Simulation summary

ordered HfS1.25Te0.75 in Pm, #6, -0.8% uniaxial strain along [100] / r²SCAN+D3(BJ) / volume: 25.8 Å³/atom
SnTa2O6 in R3m / DFT (r2SCAN) / volume: 13.6 Å³/atom [lab value: SnTa2O6 (Cc): volume = 12.85 Å³/atom (diffraction)]
Zr3Se2 in I4/mmm, #139 / r²SCAN+D3(BJ) / volume: 21.5 Å³/atom
C14H15BrN2O2 in C2, #5 / r²SCAN+rVV10 / volume: 9.6 Å³/atom
spinel Y2MgS4 / DFT (r2SCAN) / volume: 24.7 Å³/atom
TeSeO6 in R-3, #148, 1 + 1 superlattice / DFT (PBEsol) / volume: 10.6 Å³/atom
Ba3Cr2O6 in R-3c, #167 / r²SCAN+U / volume: 14.8 Å³/atom
Y5Pd4Ag in P4/mmm / DFT (r2SCAN) / volume: 21.9 Å³/atom
KIrS2 in R3m, -1.5% uniaxial strain along [0001] / PBEsol+SOC / volume: 19.6 Å³/atom
Ni2PdSi2 in C2/m, #12 / DFT (r2SCAN) / volume: 12.2 Å³/atom
SrCa2MgNi in P4/mmm / DFT (r2SCAN) / volume: 31.6 Å³/atom
MgLaYAl in F-43m / AM05 / volume: 26.1 Å³/atom
Pt2Ge in I4/mmm / DFT (r2SCAN) / volume: 16.6 Å³/atom
Al2NP in P3m1, #156, at 5 GPa / r²SCAN+D3(BJ) / volume: 14.3 Å³/atom
SbSeO in I4/mmm / r²SCAN+D3(BJ)-ATM / volume: 19.0 Å³/atom
TiHf2NbC4 in Pmm2, #25 / DFT (PBEsol) / volume: 11.3 Å³/atom
Cu2ZnSnO4 in C2/m, #12 / DFT (PBEsol) / volume: 12.4 Å³/atom
MgCuAgZn6 in Cm / SevenNet-l3i5 (machine-learned potential) / volume: 15.3 Å³/atom
ordered CsRu2As1.5P0.5 in Amm2, #38 / DFT (r2SCAN) / volume: 24.2 Å³/atom
K2ZrBr2Cl4 in C2/m, #12 / r²SCAN+rVV10 / volume: 29.1 Å³/atom
Mn2Pd3Al in P4mm, #99, spins alternating (101) planes / DFT (PBEsol) / volume: 14.1 Å³/atom
CuMgV2O6 in Amm2 / r²SCAN+U / volume: 13.8 Å³/atom
Zr15WO32 in I-42m, #121 / DFT (r2SCAN) / volume: 11.2 Å³/atom
Ba3Fe2O6 in I4/mmm, #139 / r²SCAN+U / volume: 15.6 Å³/atom
Ti2Ni-type Hf2Pt / DFT (r2SCAN) / volume: 20.1 Å³/atom
NiAg3 in I4/mmm, #139 / DFT (r2SCAN) / volume: 15.5 Å³/atom
HfTi3CN2 in P1, #1, -2.4% uniaxial strain along [100] / DFT (r2SCAN) / volume: 11.5 Å³/atom
WCo in Pmma, #51 / hybrid DFT (HSE06) / volume: 12.7 Å³/atom
TaNbTi in Imma, #74 / DFT (PBEsol) / volume: 17.3 Å³/atom
inverse spinel iron orthotitanate in Imma, #74 / DFT (r2SCAN) / volume: 10.8 Å³/atom [lab value: Fe2TiO4 (Fd-3m): volume = 11.14 Å³/atom (diffraction)]
zinc germanate in I-42m, #121 / AM05+U / volume: 12.5 Å³/atom [lab value: Zn2GeO4 (R-3): volume = 13.41 Å³/atom (diffraction)]
Ba2SrFe3O9 in P-3m1, #164 / hybrid DFT (HSE06) / volume: 11.9 Å³/atom